Crystal & Space group & Case & experiment & Method & Remark & Result \\
\hline
tetragonal YOF & P4/nmm & p-type carriers & - & HSE06+SOC & - & Seebeck coefficient α for a doping density of 1e+18/cm³ at 600 K 835 μV/K; Seebeck coefficient α for a doping density of 1e+19/cm³ at 600 K 637 μV/K; Seebeck coefficient α for a doping density of 1e+20/cm³ at 600 K 439 μV/K; Seebeck coefficient α for a doping density of 1e+21/cm³ at 600 K 241 μV/K \\
YAu₂ & I4/mmm & - & - & DFT-r2SCAN & - & lattice vibrational free energy at 50 K 17 meV/atom; lattice vibrational free energy at 100 K 9 meV/atom; lattice vibrational free energy at 200 K -22 meV/atom; lattice vibrational free energy at 298 K -64 meV/atom; lattice vibrational free energy at 600 K -240 meV/atom; lattice vibrational free energy at 1000 K -532 meV/atom \\
Cr₄Pd & I4/m & - & - & r2SCAN+rVV10 & - & elastic shear modulus 77 GPa; elastic modulus (E) 189 GPa \\
tetragonal MoGe₂ & - & - & - & HSE06+SOC & - & intrinsic S at room temperature 2 μV/K; intrinsic S at 600 K -4 μV/K; intrinsic S at 900 K -15 μV/K \\
ScAlIrO₆ & P3̄1c & T = 300 K & - & DFT-r2SCAN & - & cubic force at classical thermal amplitudes (% of harmonic) 14; % of heat-carrying phonon scattering from 4ph processes 2; percent of lattice heat conduction due to interband phonon tunneling 2 \\
ZnSiO₃ & R3c & - & ZnSiO3 (C2/c): volume 11.05 Å³/atom (diffraction) & rigid-ion Morse (force field) & - & average volume per atom 8.9 A^3/atom \\
CdSiAsP & I2₁2₁2₁ & T = 300 K & - & DFT-r2SCAN & - & lattice component of thermal conductivity (κl) 8.8 W/m-K; lattice thermal conductivity without isotope scattering 8.9 W/m-K; lattice thermal conductivity κL for 100 nm grains 3.0 W/m-K; lattice thermal diffusivity 5.4 mm²/s; CV/V 1.62 MJ/(m³ K); anharmonic phonon line width in % of frequency (heat-capacity-weighted average) 1.0 \\
SrNi3(CO3)4 & R32 & at 300 K & - & r2SCAN+U & - & κL ∥ a (within one 100 nm grain) 2.3 W/m-K; κL along b in a single 100 nm grain 2.3 W/m-K; lattice contribution to the thermal conductivity along c within one grain of size 100 nm 2.4 W/m-K \\
Zr2SbO6 & Cc & - & - & DFT-r2SCAN & - & average volume per atom 12.1 A^3/atom \\
Pm-3m RuAl(110) on Pnma GdGaO3(100) & - & - & - & r2SCAN+rVV10 & - & minimum interfacial distance 1.84 Å; interface dipole potential step ΔV 0.941 eV \\
FrLa₂AgS₄ & Cmcm & - & - & r2SCAN+rVV10 & - & E_hull 0.0 meV/atom; density 5.36 g/cm3; heat of formation with spin-orbit effects included -1.910 eV atom⁻¹ \\
Nd₂Co(SO₄)₂(TeO₃)₂ & P1̄ & T = 300 K & - & r2SCAN+U & - & median vg (heat carriers) 2.2 km/s \\
Sc2TeS & R3m & -1% biaxial strain in the (11-20) plane & - & DFT-r2SCAN & - & lowest zone-centre optic mode frequency (negative when imaginary) 144.3 cm⁻¹ \\
ReAl₁₂ & Im3̄ & (211) slab, terminated by Al over Al, Al and Al & - & DFT-r2SCAN & - & vacuum work function 4.26 eV \\
junction between InAsSb (25% Sb) and AlSb, coherently strained to (001)-oriented GaSb & - & - & - & HSE06+SOC & - & conduction band step from InAs₀.₇₅Sb₀.₂₅ to AlSb 1.324 eV; valence band step from AlSb to InAs₀.₇₅Sb₀.₂₅ 0.074 eV; calculated band gap of InAs₀.₇₅Sb₀.₂₅ 0.059 eV; calculated band gap of AlSb 1.456 eV \\
Hf₃Nb₂N₅ & C2/m & - & - & DFT-r2SCAN & - & density of states N(E) averaged over approximately EF ± 0.2 eV 0.283 states/eV per atom \\
CoIn₂Te₄ & I4̄2m & - & - & r2SCAN+rVV10 & - & Curie–Weiss temperature -123 K \\
C₁₄H₁₀ClN₃S & P1̄ & - & - & r2SCAN+rVV10 shifted to the HSE06 gap & - & static index of refraction (electronic only) 1.82; high-frequency dielectric constant 3.31; refractive index n (λ = 589 nm) 1.88; Δn (long-wavelength limit) 0.296; birefringence Δn at 589 nm 0.335; Abbe coefficient 20 \\
Ta₂N & P3̄1m & - & - & the bands' velocities (r2SCAN, with PBEsol's spin-orbit correction) & - & ħω_p (r²SCAN) 3.88 eV \\
TaNiP & P21/m & - & - & DFT-r2SCAN & - & D(EF) with spin-orbit interaction 0.49 per eV per atom; cohesive energy per atom with spin-orbit coupling (SOC) 5.90 eV atom⁻¹ \\
FeCu5 & C2/m & - & - & DFT-r2SCAN & - & N_3d(EF) of Fe in states/(eV·Fe atom) 1.18; N_3d(EF) of Cu in states/(eV·Cu atom) 0.13 \\
ZrSeTe & P6₃mc & - & - & DFT (LDA) & - & average volume per atom 26.4 A^3/atom \\
Ba₂Cd₂As₃ & C2/m & conduction electrons & - & r2SCAN+SOC & The undoped crystal's own electrons and holes change the coefficient by 10 μV/K or more up to 10¹⁹ per cm³ at 600 K and up to 10¹⁹ at 900 K, and the second set's often at heavier doping and lower temperature too. Those values hang on the gap, and on giving electrons and holes the same relaxation time. r2SCAN usually makes a gap too narrow. HSE06 gives these bands a gap of 0.65 eV & peak relaxation-time-normalized power factor at room temperature 5.2 ×10¹⁰ W/(m K² s); peak relaxation-time-normalized power factor at 600 K 11 ×10¹⁰ W/(m K² s); peak relaxation-time-normalized power factor at 900 K 15 ×10¹⁰ W/(m K² s) \\
P63/mmc InSe(0001) on I4/mmm SnF4(001) & - & - & - & r2SCAN+rVV10 & - & interface separation energy 0.160 J/m²; minimum interfacial distance 2.93 Å; interface dipole potential step ΔV -1.22 eV \\